formula & space group & case & measured & functional & remark & result \\
\hline
triclinic ordered ReS0.5Se1.5 & P-1, #2 & free-standing 2D crystal, 2-layer & - & PET-MAD-S 1.6+D3(BJ) (machine-learned potential) & - & cleavage energy E$_{cl}$ 0.41 J/m^2 \\
Y$_2$CuInS$_4$ & Cmcm, orthorhombic & - & - & HSE06 + SOC & - & undoped conductivity σ divided by scattering time τ at 900 K 0.0014 ×10¹⁸ per Ω m s \\
Rb$_2$KThF$_8$ & I$\bar{4}$m2, tetragonal & - & - & r²SCAN & - & energy above hull (E$_{hull}$) 74 meV atom⁻¹; atomisation energy per atom 4.63 eV atom⁻¹; density 4.18 g/cm3; formation energy with SOC -3.350 eV atom⁻¹ \\
Ba$_2$ZnF$_6$ & I4/mmm, tetragonal & -1% biaxial strain in the (110) plane & - & AM05 & - & cell volume per atom 14.7 Å³ per atom \\
AgTiVO$_5$ & C2/c, monoclinic & electron transport & - & HSE06 + SOC & - & peak τ-scaled power factor σS²/τ at room temperature 7.7 ×10¹⁰ W/(m K² s); peak τ-scaled power factor σS²/τ at 600 K 20 ×10¹⁰ W/(m K² s); peak τ-scaled power factor σS²/τ at 900 K 29 ×10¹⁰ W/(m K² s) \\
magnesia & Fm$\bar{3}$m, cubic & Mg-site Sc adjacent to Mg-site Na & - & HSE & - & association energy (Na$_{Mg}^{-}$ + Sc$_{Mg}^{+}$ → (Na$_{Mg}$–Sc$_{Mg}$)$^{0}$, isolated defects minus complex) 0.51 eV \\
simple cubic bismuth & - & - & Bi (R-3m): volume = 35.39 Å³/atom (diffraction) & vdW-DF3-opt2 & - & cell volume per atom 34.5 Å³ per atom \\
Cs$_2$TeBr$_6$(111) on GaAs(111)A, fit 2 & - & - & - & r2SCAN+rVV10 with HSE06 band edges & - & hole barrier from Cs$_2$TeBr$_6$ into GaAs -2.30 eV; electron barrier from GaAs into Cs$_2$TeBr$_6$ -1.17 eV \\
orthorhombic Cu2GeSe3 & Imm2 & - & - & PET-MAD-S 1.6 (machine-learned potential) & - & softest optical mode frequency at q = 0 (negative if unstable) 55.00 1/cm \\
glassy indium tungsten aluminum oxide (In$_{0.73}$W$_{0.17}$Al$_{0.1}$O$_{1.755}$) & - & - & - & r2SCAN+rVV10 & a learned potential made the glass & ε$_∞$ 4.21; ε(0) 14.9 \\
tellurium trioxide & Fd$\bar{3}$m, cubic & - & TeO3 (R-3c): volume = 11.27 Å³/atom (diffraction) & r²SCAN & - & cell volume per atom 15.7 Å³ per atom \\
glassy InGaZnO$_4$ & - & In-site Pt & - & HSE & this method missed its lab check; a learned potential made the glass & standard deviation over sites of the vertical charge transition level above the VBM, charge 0 to +1 0.35 eV; standard deviation over sites of the vertical charge transition level above the VBM, charge -1 to 0 0.34 eV; standard deviation over sites of the vertical charge transition level above the VBM, charge -2 to -1 0.23 eV; standard deviation over sites of the vertical charge transition level above the VBM, charge -3 to -2 0.28 eV \\
ScClI$_2$ & C2/m, monoclinic & - & - & GLLB-SC & - & theoretical band-gap energy 3.64 eV \\
AgAuSn & F$\bar{4}$3m, cubic & - & - & SevenNet-0 (machine-learned potential) & - & cell volume per atom 23.4 Å³ per atom \\
glassy zirconium silicon aluminum titanium oxide (Zr$_{0.66}$Si$_{0.15}$Al$_{0.1}$Ti$_{0.09}$O$_{1.95}$) & - & - & - & r2SCAN+rVV10 & a learned potential made the glass & glass-limit thermal conductivity at room temperature from Cahill's formula 1.1 W/m-K; high-temperature limit of the Cahill-Pohl minimum thermal conductivity 1.3 W/m-K; longitudinal acoustic (LA) sound velocity v$_{LA}$ 5.93 km s⁻¹; v$_T$ 3.11 km s⁻¹ \\
Gd$_3$(BO$_3$)$_2$F$_3$ & C2/c, monoclinic & at 600 K & - & r²SCAN & - & frequency ω at which the normalized cumulative κ$_L$ of 100 nm grains reaches 50% 58 1/cm; frequency ω at which the normalized cumulative κ$_L$ of 100 nm grains reaches 90% 379 1/cm \\
BaBe$_8$As$_2$P$_4$ & Immm, orthorhombic & temperature: 300, mass of: Ba, mass: 87.6 & - & Boltzmann equation in r2SCAN+rVV10, with Ba's mass set to 87.6 & without scattering by electrons & r2SCAN Boltzmann-transport lattice thermal conductivity κ$_{lat}$ at room temperature, averaged over x, y and z, with the mass of one element artificially changed 10.26 W/m-K; r2SCAN Boltzmann-transport lattice thermal conductivity κ$_l$ along the best-conducting direction at room temperature after mass substitution on one element 13.76 W/m-K; κ$_{lat}$ along the lowest-conductivity axis (T = 300 K, BTE, r²SCAN, mass of one atomic species changed) 3.59 W/m-K; ratio of maximum to minimum directional lattice thermal conductivity at room temperature from the Boltzmann transport equation with r2SCAN and an altered atomic mass for one element 3.83; direction-averaged κ$_L$ at room temperature without isotope scattering (r2SCAN phonon BTE, modified atomic mass for one element) 10.28 W/m-K; lattice thermal conductivity along the a axis at room temperature from the Boltzmann transport equation in r2SCAN with the atomic mass of one element changed 13.43 W/m-K \\
Y$_4$Co$_3$Cu & Pmm2, orthorhombic & - & - & r²SCAN & - & cell volume per atom 21.1 Å³ per atom \\
Ruddlesden-Popper Sr$_2$HfO$_4$ & I4/mmm, tetragonal & hole transport & - & HSE06 + SOC & - & peak τ-scaled power factor σS²/τ at room temperature 15 ×10¹⁰ W/(m K² s); peak τ-scaled power factor σS²/τ at 600 K 34 ×10¹⁰ W/(m K² s); peak τ-scaled power factor σS²/τ at 900 K 44 ×10¹⁰ W/(m K² s) \\
BaMnAlIn2 & P4/mmm & - & - & r²SCAN & - & formation energy -0.11 eV atom⁻¹ \\
Sr$_2$NiScPO$_3$ & P4/nmm, tetragonal & - & - & r²SCAN & - & dip position in the reflection spectrum 480 nm; reflectivity at the bottom of the spectral dip 13 % \\
strontium dialuminate & C2/c, monoclinic & Al-site Cu & - & r2SCAN, against HSE06's band edges & - & acceptor level above the VBM 1.70 eV; depth of the deepest CTL from the closest band edge 1.70 eV \\
scandium polonide & P6$_3$/mmc, hexagonal & - & volume = 26.50 Å³/atom (diffraction) & r²SCAN & - & cell volume per atom 28.2 Å³ per atom \\
Fe3ZnSb8 & P2/m & - & - & r²SCAN & - & DOS at the Fermi level 0.33 per eV per atom \\
GeBi$_2$Te$_4$/CdI$_2$ bilayer & - & - & - & r2SCAN+rVV10 & - & adhesion energy 11.22 meV/Å^2; van der Waals gap 3.768 angstrom \\
Fr$_2$TiS$_3$ & Cmcm, orthorhombic & - & - & r2SCAN+rVV10 & - & first-neighbor distance r(Ti–S) 2.23 angstrom; first-neighbor distance r(Fr–S) 3.54 angstrom \\
Zr$_2$V$_2$C$_3$ & C2/m, monoclinic & temperature: 300 & - & Boltzmann equation in PET-MAD, on a structure that the potential relaxed and DFT didn't & - & avg. phonon linewidth/frequency (300 K, BTE, ML potential) 0.43 %; proportion of lattice thermal conductivity due to interband phonon tunnelling at room temperature (Boltzmann transport, machine-learned interatomic potential) 0.26 %; τ$_{4ph}$⁻¹/τ$_{tot}$⁻¹ for heat-carrying phonons at room temperature (machine-learned potential, Boltzmann equation) 4.1 %; phonon MFP at 50% of cumulative κ$_L$ at room temperature from the Boltzmann transport equation with an MLIP 66.8 nm \\
MnRh2Pb4 & P4/mmm & - & - & HSE & not the ground state & total magnetic moment per atom 0.00 μ_B/atom \\
Ca$_5$MgIn$_6$ & Immm, orthorhombic & - & - & r²SCAN & - & DOS at the Fermi level 0.33 per eV per atom \\
C2/c clinoferrosilite (ferrous metasilicate) & - & - & - & r2SCAN+U & - & second-order elastic constant C$_{46}$ 2.4 GPa \\
spinel cadmium gallate & Fd$\bar{3}$m, cubic & - & band gap = 3.5 eV (powder, diffuse reflectance) & HSE & - & theoretical minimum direct band gap 3.50 eV \\
Fe$_3$V(PO$_4$)$_6$ & R3, rhombohedral & - & - & r2SCAN+U & - & first-neighbor distance r(P–O) 1.52 angstrom; first-neighbor distance r(V–O) 1.83 angstrom; first-neighbor distance r(Fe–O) 1.95 angstrom \\